Within DFT (PBEsol), the magnesium cadmium sulfide Mg3CdS4 (#115) is found to have a volume of 23.0 Å³ per atom. Ba2SiOSe3 (#11) was studied in HSE06 hybrid DFT, where its volume equals 30.8 Å³ per atom. the strontium cobalt silicide SrCoSi3 (#107) was studied in r2SCAN meta-GGA, where its volume equals 16.8 Å³ per atom. Y2GeTe (R3m) was studied in r²SCAN+rVV10, where its volume equals 27.7 Å³ per atom. As measured, TlCu(SeO4)(OH) (P21/m) has a volume of 13.69 Å³/atom (diffraction). Within r2SCAN meta-GGA, TlCu(SeO4)(OH) (#11) is found to have a volume of 13.7 Å³ per atom. intermetallic Ta3VIr4 (#10) was studied in r2SCAN meta-GGA, where its volume equals 15.4 Å³ per atom. As measured, BaTe (Fm-3m) has a volume of 42.62 Å³/atom (diffraction). Within HSEsol, rock-salt BaTe (#225) is found to have a volume of 42.2 Å³ per atom. Within PET-OMat-S (machine-learned potential), GaAlB2Sb4 (#25) is found to have a volume of 24.0 Å³ per atom. Measurements on Ca2SnO4 (Pbam) find a volume of 13.02 Å³/atom (diffraction). Within DFT (PBEsol), the calcium tin oxide Ca2SnO4 (#74) is found to have a volume of 14.5 Å³ per atom. Na3HF2 (#71) ([001] axis strained uniaxially by +0.8%) was studied in DFT-LDA, where its volume equals 11.9 Å³ per atom. Within r2SCAN meta-GGA, intermetallic Cr8Tc (#148) is found to have a volume of 12.9 Å³ per atom. the copper silicide Cu5Si3 (#11) was studied in r2SCAN meta-GGA, where its volume equals 13.3 Å³ per atom. KLiGeF6 (#149) was studied in r²SCAN+rVV10, where its volume equals 14.0 Å³ per atom. chalcopyrite BeGeAs2 was studied in HSE06 hybrid DFT, where its volume equals 19.7 Å³ per atom. In experiments on Zn3(BO3)2 (C2/c), the volume is 11.16 Å³/atom (diffraction). Zn3(BO3)2 (C2/c) was studied in r2SCAN meta-GGA, where its volume equals 11.1 Å³ per atom. SiSSe (I212121) was studied in r2SCAN meta-GGA, where its volume equals 24.4 Å³ per atom. intermetallic TiTa3Nb6 (#11) was studied in r2SCAN meta-GGA, where its volume equals 17.9 Å³ per atom. Within PET-OMat-S (machine-learned potential), Sn4S3Te (#65) (under 2 GPa) is found to have a volume of 25.9 Å³ per atom. Within GFN1-xTB (tight binding), InAlPAs (#25) ([001] axis strained uniaxially by -1.5%) is found to have a volume of 24.0 Å³ per atom. Within r2SCAN meta-GGA, the calcium gallium aluminum oxide CaGaAlO4 (#74) is found to have a volume of 11.2 Å³ per atom. Within r²SCAN+D3(BJ), C12Cl8N4S2 (#12) (under 1 GPa) is found to have a volume of 15.7 Å³ per atom. In experiments on Fe2B (I4/mcm) at ambient pressure, the volume is 9.24 Å³/atom (diffraction). tetragonal Fe2B (I4/mcm) (at 4 GPa) was studied in MACE-MPA-0 (machine-learned potential), where its volume equals 8.9 Å³ per atom. Within DFT (PBEsol), intermetallic Fe9Al8In4 (#1) (+2.25% biaxial strain parallel to (100)) is found to have a volume of 14.7 Å³ per atom. intermetallic Nb2Cr3Mo (#166) (-1% biaxial strain parallel to (0001)) was studied in r²SCAN+SOC, where its volume equals 14.5 Å³ per atom. Within r²SCAN+rVV10, PaSnCl6 (R-3) is found to have a volume of 29.6 Å³ per atom. Within r²SCAN+rVV10, GeAs2Se4 (R-3m) is found to have a volume of 22.7 Å³ per atom. In3As2Sb (#36) was studied in DFT (PBEsol), where its volume equals 30.2 Å³ per atom. Pt3InAs5 (Iba2) was studied in r²SCAN+rVV10, where its volume equals 18.5 Å³ per atom. Within r2SCAN meta-GGA, intermetallic Hf2AgGa3 (#8) is found to have a volume of 17.5 Å³ per atom. Experimentally, OsO2 (P42/mnm) has a volume of 10.75 Å³/atom (diffraction). rutile OsO2 was studied in HSE06+D3, where its volume equals 10.6 Å³ per atom. intermetallic Ru2CoAl3 (#123) was studied in r2SCAN meta-GGA, where its volume equals 12.7 Å³ per atom. La2NiTe (R-3m) was studied in HSE06 hybrid DFT, where its volume equals 29.7 Å³ per atom.